Simulation summary

Experiment gives MgGeN2 (Pna21) a band gap of 4.28 eV (film, optical transmittance). We ran rMGGAC on trigonal magnesium germanium nitride (MgGeN2) (P3m1) (remark: doubtful: the run may have ended in a false, metastable or unconverged electronic or spin state) and found that its calculated smallest direct gap is 0.936 eV. When cubic cesium lithium thallium chloride (Cs2LiTlCl6) (Fm-3m) (+1.5% equibiaxial strain in (001)) is calculated with HSE06, the calculated smallest direct gap is 2.822 eV. We ran LDA+SOC on tetragonal Al2BAs3 (I-4m2) (+1.5% biaxial (001) strain at constant perpendicular cell length) and found that its calculated smallest direct gap is 0.701 eV. We ran PBEsol on hexagonal yttrium indium gallium oxide (YIn2GaO6) (P-6m2) and found that its calculated smallest direct gap is 1.650 eV. When rhombohedral InBNAs (R3m) (sheared by +3% between the [1-100] and [0001] axes) is calculated with HISS (remark: doubtful), the calculated smallest direct gap is 0.505 eV. As measured, BaMn2Bi2 (ThCr2Si2-type, I4/mmm) at ambient pressure has an ordered moment of 3.83 μB (single crystal, for Mn, 4 K, single-crystal neutron diffraction). We ran HSE06 on tetragonal BaMn2Bi2 intermetallic (I4/mmm) (pressure: 0.5 GPa) and found that its calculated smallest direct gap is 0.875 eV and its largest spin moment on one atom is 4.588 μB. We ran r2SCAN+D3(BJ) on cubic carbon ditelluride (CTe2) (Pa-3) (pressure: 6 GPa) and found that its calculated smallest direct gap is 0.641 eV. When trigonal barium hafnium titanium oxide (Ba3HfTi2O9) (P-3m1) is calculated with vdW-DF3-opt2, the calculated smallest direct gap is 2.405 eV.